Benchmark for cubic InP (F-43m)

Electronic dielectric constant: calculated: HSE06+D3 8.87; revPBE+D3 10.6; r2SCAN+rVV10 shifted to the HSE06 gap 9.13; r2SCAN0 8.47; r2SCAN+rVV10 9.58; DFT (PBEsol) 11.6; revPBE 11.8; r2SCAN+D3 9.59; PBE0 8.92; HSE06 hybrid DFT 9.07; DFT (PBE) 11.9; r2SCAN meta-GGA 9.62; DFT-LDA 11.6; HSE06, on the structure from B3LYP 9.53 | experiment: 9.61 (zincblende, from oscillator fit, infrared reflectance); 9.6 (300 K)
Highest zone-center phonon (calculated without LO-TO splitting): calculated: PBE0 302 cm⁻¹; LDA+SOC 303.9 cm⁻¹; revTPSS 287 cm⁻¹; PET-OMat-S (machine-learned potential) 283.7 cm⁻¹; DFT (PBE) 284 cm⁻¹; MACE-MPA-0 (machine-learned potential) 281.9 cm⁻¹; DFT-LDA 304 cm⁻¹; SevenNet-0 (machine-learned potential) 273.5 cm⁻¹; r2SCAN meta-GGA 295.9 cm⁻¹; BLYP 267 cm⁻¹; DFT (PBEsol) 295.9 cm⁻¹; HSE06 hybrid DFT 300 cm⁻¹; rVV10 283 cm⁻¹; PBE+D3(BJ) 298.2 cm⁻¹ | experiment: 302 cm⁻¹ (zinc blende, confocal micro-Raman)
Hole mobility at 300 K: calculated: PBEsol on HSE06 bands + SOC 168.1 cm²/(V s) | experiment: 0.015 m²/(V s), or 150 cm²/(V s) (zincblende, 298 K); 200 cm²/(V s) (300 K, handbook's upper value for pure samples); 155 cm²/(V s)
Band gap: calculated: PBE0 1.98 eV; mBJ 1.54 eV; r2SCAN meta-GGA 1.03 eV; GW (G0W0@PBEsol) 1.14 eV; r2SCAN with spin-orbit coupling, on the r2SCAN+rVV10 structure 1.06 eV; BEEF-vdW 0.44 eV; DFT (PBE) 0.46 eV; GW (G0W0@PBE) 1.12 eV; PBE0-1/3 2.53 eV; DFT (PBEsol) 0.57 eV; revPBE+D3 0.79 eV; HSE06@PBE 1.32 eV; GW (G0W0@LDA) 1.24 eV; DFT-LDA 0.51 eV | experiment: 1.42 eV (zincblende, 0 K); 1.34 eV (298 K); 1.35 eV (sphalerite, at Γ); 1.3 eV (300 K)
Electron mass: calculated: optB86b-vdW 0.038 m_e; PBE+SOC 0.037 m_e; PBE+D4 0.05 m_e; mBJ 0.121 m_e; DFT (PBEsol) 0.045 m_e; PBEsol+D3 0.054 m_e; PBE+D3(BJ) 0.044 m_e; HSE06 hybrid DFT 0.084 m_e; DFT (PBE) 0.037 m_e; GLLB-SC 0.081 m_e; r2SCAN meta-GGA 0.075 m_e; WC 0.042 m_e; DFT-LDA 0.04 m_e; LDA+SOC 0.047 m_e | experiment: 0.077 m_e (at Γ); 0.075 m_e (band edge)
Heat capacity at 300 K: calculated: DFT-LDA 45.12 J/(K mol InP); PET-OMAD-S (machine-learned potential) 45.26 J/(K mol InP); r2SCAN+rVV10 45.2 J/(K mol InP); DFT (PBE) 45.68 J/(K mol InP); DFT (PBEsol) 45.32 J/(K mol InP); r2SCAN meta-GGA 45.24 J/(K mol InP) | experiment: 47 J/(mol K) (heat capacity, 300 K, calorimetry); 45.4 J/(mol K) (heat capacity, cubic, 300 K); 45.2 J/(mol K) (heat capacity, zincblende, 298 K)
C12: calculated: HSE06 hybrid DFT 53.8 GPa; HSEsol 58.2 GPa; DFT (PBEsol) 52.82 GPa; PBE0 54.7 GPa; DFT (PBE) 45.81 GPa; r2SCAN+rVV10 and r2SCAN 56.5 GPa; GFN1-xTB (tight binding) 56.35 GPa; MACE-MPA-0 (machine-learned potential) 56.73 GPa; r2SCAN0 58.4 GPa; PET-OMAD-S+D3(BJ) (machine-learned potential) 58.08 GPa; optB88-vdW 46.84 GPa; DFT-LDA 56.3 GPa; revPBE 42 GPa; PET-OMAD-S (machine-learned potential) 49.95 GPa | experiment: 56.1 GPa; 57.6 GPa (cubic ZnS structure); 57.3 GPa (zinc blende, 300 K); 58 GPa (zincblende)